| compound | symmetry | method | remark | result | expt. |
|---|---|---|---|---|---|
| In2TiTeO8 | P2, No. 3 | r2SCAN | - | magnetic moment 0.00 μB/atom | - |
| Li8ZrO6 | R-3, No. 148 | r2SCAN | - | hole mass in the heaviest direction 4.20 mₑ; holes' distance to the next band at their edge 0.05 eV; electrons' least distance to the next band, among the states near their edge 0.06 eV; holes' least distance to the next band, among the states near their edge 0.00 eV | - |
| Li2SrTl | Fm-3m, No. 225 | r2SCAN | - | density 5.18 g/cm³; cohesive energy 2.02 eV/atom; states at Fermi level 0.749 per eV per atom | - |
| PdS | P42/mmc | PBEsol | - | lowest optical phonon at the zone centre (negative if imaginary) 110.7 cm⁻¹ | - |
| BaCaPb | Pnma, No. 62 | r2SCAN | - | magnetic moment 0.00 μB/atom | - |
| CuPt-ordered InAlP2 | R3m, No. 160 | PET-OMAD-S (machine-learned potential) | - | elastic constant C44 29.39 GPa; Poisson's ratio (Hill average) 0.299; Vickers hardness (empirical estimate) 5.118 GPa; longitudinal speed of sound in a polycrystal 5.651 km/s; transverse speed of sound in a polycrystal 3.024 km/s; elastic Debye temperature 354.5 K | - |
| RhIrO4 | I41md, No. 109 | r2SCAN | the magnetic order is undecided | largest atomic moment 0.09 μB; magnetisation 0.05 T; size of the spin polarisation at Fermi level 8 %; lead of parallel spins over the best other order 1 meV per magnetic atom | - |
| Cs3Ag3As2 | R-3m, No. 166 | DD-r2SCANH with spin-orbit coupling | - | calculated band gap 2.32 eV | - |
| thallium hexafluorogermanate | P-3m1, No. 164 | a calculation of effective masses (r2SCAN on HSE06's structure, without spin-orbit coupling) | - | mean hole mass 2.18 mₑ; density-of-states mass of the electrons 0.93 mₑ; electron mass in the lightest direction 0.55 mₑ; electron mass in the heaviest direction 0.72 mₑ; electrons' distance to the next band at their edge 1.73 eV; density-of-states mass of the holes 11.02 mₑ | - |
| table salt | - | PBE | - | volume 23.2 Å³/atom | volume 22.19 Å³/atom (diffraction) |
| thorium nitride fluoride | F-43m, No. 216 | r2SCAN | - | magnetic moment 0.00 μB/atom | - |
| Li2Hg3PbBi4 | Pmmm, No. 47 | r2SCAN+rVV10 | - | share of sunlight that a flat surface absorbs 15 %; plasmonic quality −ε1/ε2 at 633 nm 2.11; reflectance at 633 nm 86 %; transmittance of daylight through a film 10 nm thick 25 %; contrast of the reflectance between polarisations at 633 nm 7 points; ratio of the second-greatest to the greatest of the three principal plasma energies 0.81 | - |